At the HSE06 level, LuMoO$_{4}$Br (P$\bar{1}$) (under uniaxial strain of +0.8% in the [001] direction) shows a computed minimum direct band gap of 3.455 eV, a total energy per atom referenced to zero strain of 0.330 meV per atom and a uniaxial stress (tension positive) of 0.766 GPa.
According to HSE06+D3, Ga$_{7}$AlTe$_{3}$Se$_{5}$ (P3m1) (at 2 gigapascals) has a computed minimum direct band gap of 1.374 eV.
According to LMBJ, the indium gallium aluminum phosphide In$_{2}$GaAlP$_{4}$ (Cm) has a computed minimum direct band gap of 1.951 eV.
According to HSE06, Na$_{2}$SrSiO$_{4}$ (I$\bar{4}$2m) has a computed minimum direct band gap of 6.122 eV.
According to PBEsol, beta-lithium aluminate has a computed minimum direct band gap of 5.144 eV.
According to HSE06+D3(BJ), the indium aluminum sulfide InAlS$_{3}$ (R3m) (+0.75% isotropic strain within the (0001) plane) has a computed minimum direct band gap of 2.804 eV.
At the DD-RSH-CAM level, the hafnium tin oxide Hf$_{3}$SnO$_{8}$ (I$\bar{4}$2m) (+3.6% isotropic strain within the (001) plane) shows a computed minimum direct band gap of 6.019 eV.
According to HSE06, MgV2O6 (C2/m) (-3.6% uniaxial strain along [100], other dimensions held) (remark: doubtful: a label or description may not fit the structure that was computed) has a computed minimum direct band gap of 4.326 eV.
At the r2SCAN level, the lutetium scandium gold oxide LuScAu$_{2}$O$_{6}$ (P2/m) (+4.5% equibiaxial strain in (100), other strain components zero) shows a computed minimum direct band gap of 0.533 eV.
At the HSE06 level, tricalcium tungstate (C2/m) shows a computed minimum direct band gap of 4.623 eV.
According to RS-DDH, the cadmium mercury zinc telluride CdHgZnTe$_{3}$ (Imm2) has a computed minimum direct band gap of 0.916 eV.
According to HSE06, the silver aluminum gallium oxide Ag$_{3}$AlGa$_{2}$O$_{6}$ (C2/m) (under uniaxial strain of -1% in the [001] direction) has a computed minimum direct band gap of 2.510 eV.
At the HSE06 level, Hg$_{3}$ZnS$_{3}$Se (P3m1) (lattice fixed to that of Cd$_{3}$ZnS$_{3}$Se) shows a computed minimum direct band gap of 0.537 eV.
According to PBEsol, the silver aluminum titanium selenide AgAlTiSe$_{4}$ (I$\bar{4}$) (lattice fixed to that of AgAlSnSe$_{4}$) has a computed minimum direct band gap of 1.299 eV.
At the r2SCAN level, Ga3BAs4 (R3m) shows a computed minimum direct band gap of 0.254 eV.
At the HSE06 level, lanthanum yttrium oxide (P$\bar{3}$m1) shows a computed minimum direct band gap of 5.479 eV.
According to r²SCAN+D3(BJ), C$_{4}$H$_{12}$Al$_{2}$B$_{12}$Cl$_{12}$ (P2$_{1}$/c) has a computed minimum direct band gap of 3.568 eV.
At the HSE06 level, Sn2PtS6 (P-3m1) shows a computed minimum direct band gap of 2.376 eV.
At the DD-r²SCANH level, C$_{10}$H$_{4}$N$_{2}$S$_{2}$ (P2$_{1}$/c) shows a computed minimum direct band gap of 3.719 eV.
According to HSE06, rock-salt BaO (Fm-3m) (at 2 GPa) has a computed minimum direct band gap of 3.192 eV. Measurements on BaO (NaCl type, Fm-3m) at ambient pressure find a smallest direct gap of 3.98 eV (single crystal, 2 K, direct gap at X point).
At the HSE06 level, hexagonal gallium phosphide (+1% isotropic strain within the (11$\bar{2}$0) plane) shows a computed minimum direct band gap of 2.171 eV. As measured, GaP (P63mc) has a band gap of 2.19 eV (nanostructure, film, 10 K, photoluminescence excitation).
According to HSE06+D3, CH$_{2}$ClI (Pna2$_{1}$) has a computed minimum direct band gap of 4.806 eV.
At the WC level, the lutetium copper oxide Lu$_{3}$CuO$_{6}$ (P$\bar{1}$) shows a computed minimum direct band gap of 0.825 eV.
At the HSE06 level, germanium nitride (P31c) (under uniaxial strain of +1.2% in the [11$\bar{2}$0] direction) shows a computed minimum direct band gap of 3.747 eV.